Computed values

r²SCAN predicts that CrPdO₄ [C2/c] has an occupation n_4d per Pd atom of 8.3, an occupied Pd 4d band center relative to the valence band maximum of -1.90 eV, an occupation n_3d per Cr atom of 3.9, an occupied Cr 3d band center relative to the valence band maximum of -4.55 eV, an occupation n_2p per O atom of 4.7 and an occupied O 2p band center relative to the valence band maximum of -3.61 eV.
r²SCAN gives Bi₂BaO₆ [P3̄1m] a cell parameter a of 5.606 Å, a c-axis lattice parameter of 5.779 Å, a D_calc of 6.875 g/cc and an average nearest-neighbor distance of 2.183 Å. When it is measured, a = 5.576, c = 5.785 Å (powder, diffraction).
r²SCAN predicts that Pt₃Nb [Pm3̄m] (+1% (001) biaxial strain) has a N(E) within ~0.2 eV of EF of 1.285 states/eV per atom, a mean magnitude of the group velocity on the Fermi surface of 2.517 10⁵ m/s, an energy difference ΔE with respect to the unstrained lattice of 2.903 meV per atom and an avg. in-plane stress (+ = tension) of 2.873 GPa.
r2SCAN+rVV10 predicts that Na2CeThTe4 [P2/m] has a DOS at EF of 0.69 per eV per atom.
r²SCAN predicts that ZrAg₂TeO₆ [Fm3̄m] has an energy above the ground-state hull of 36 meV per atom, a crystal binding energy relative to isolated atoms of 4.64 eV/atom, a D_calc of 6.98 g/cc and a formation energy per atom including spin-orbit coupling of -1.553 eV/atom.
HSE gives NaNO₂ [Imm2] a computed Eg^dir of 4.58 eV and a computed band gap in the presence of spin-orbit coupling of 4.40 eV. When it is measured, the optical gap is 3.14 eV (293.15 K, optical absorption edge).
r²SCAN gives MgSbAsO₆ [P3̄1c] (absolute temperature 300 K) a frequency at which the normalised accumulated lattice thermal conductivity for 100 nm crystallites reaches 50% of 115 1/cm and a frequency at which the normalised accumulated lattice thermal conductivity for 100 nm crystallites reaches 90% of 297 1/cm.
r2SCAN+rVV10 gives C₉H₂₀N₂O₄ [P2₁] an average partial charge on carbon by Bader partitioning of 0.46 e, an average partial charge on hydrogen by Bader partitioning of 0.17 e, an average partial charge on oxygen by Bader partitioning of -1.28 e and an average partial charge on nitrogen by Bader partitioning of -1.19 e.
r²SCAN gives Sr2Pd3In [R-3m] a modulus of the palladium nuclear quadrupole coupling e²Qq/h of 144 MHz, a highest-frequency Pd NQR line of 42.1 MHz, a zz component of the In electric-field-gradient tensor in its principal axis system of -7.68 ×10²¹ V/m², an In-site field-gradient asymmetry parameter of 0.00, a modulus of the indium nuclear quadrupole coupling e²Qq/h of 143 MHz and a highest-frequency In NQR line of 23.9 MHz.
MACE-MPA-0 (machine-learned potential) predicts that Cu₂RbCsF₆ [I422] (at 4 GPa) has a mean atomic volume of 14.6 Å³/atom.
r²SCAN gives Nb₂TiGe [Cmcm] a computed energy gap of 0.00 eV.
r²SCAN gives Fe14CoGe [Cmmm] a mean atomic volume of 11.8 Å³/atom.
r²SCAN gives Ti3Ru4Zn [P4/mmm] a mean Ti Bader volume of 9.0 Å^3, a mean Ru Bader volume of 18.7 Å^3 and a mean Zn Bader volume of 11.3 Å^3.
r2SCAN+rVV10 predicts that 67.2Al₂O₃-27.6HfO₂-5.2Ta₂O₅ glass (mol%) (remark: a learned potential made the glass) has a material density of 4.98 g/cc.
r²SCAN gives InZr₈ [I4/mmm] a zz component of the In electric-field-gradient tensor in its principal axis system of -3.06 ×10²¹ V/m², an In-site field-gradient asymmetry parameter of 0.00, a modulus of the indium nuclear quadrupole coupling e²Qq/h of 57.2 MHz and a highest-frequency In NQR line of 9.53 MHz.
GW (G0W0 from r2SCAN) gives Si(CN2)2 [Pn-3m] a computed energy gap of 6.99 eV.
r2SCAN+rVV10 predicts that Sb₁₃As₆Ge₆Se₇₅ glass (remark: a learned potential made the glass; this method failed its lab check; its conductivities tend to be low) has a thermal conductivity (Allen-Feldman, 600 K) of 0.141 W m⁻¹ K⁻¹.
r²SCAN gives BaAlBO₃F₂ [P6̄2c] a formation energy per atom of -3.45 eV/atom.
HSE predicts that WCoSr₂O₆ [P2₁/c] has an electronic contribution to the dielectric constant of 4.36, an index of refraction (n) of 2.09, a refractive index anisotropy (Δn) of 0.004, a normal-incidence reflectivity from ε∞ of 0.124 and a high-frequency polarizability α∞ of 15.8 Å³ per formula unit.
DFT-LDA gives Ga₃Y [Pm3̄m] a bulk modulus B0 of 82 GPa.
HSE gives the In_Cd defect in ordered Mg₀.₂₅Cd₀.₇₅Se [P4̄3m] a (0/1+) CTL above the VBM of 2.01 eV and a (0/1+) CTL below the CBM of 0.03 eV.
r²SCAN predicts that Ga₃InN₄ [P3m1] has a frequency of the most intense IR-active phonon of 522 1/cm, an absolute infrared intensity of the most intense band of 2440 km/mol, an IR intensity summed over all modes of 7443 km/mol and an ωLO,max of 735 1/cm.
HSE06 with spin–orbit coupling gives electrons in lautite (CuAsS) [Pnma] a peak relaxation-time-normalized power factor at room temperature with S at least 100 μV K⁻¹ in absolute value of 15 ×10¹⁰ W/(m K² s).
GGA-PBEsol gives PtTmP [P6̄m2] a DOS spin polarization near EF of -82.77 % and a max. atomic spin moment ms of 1.408 μ_B.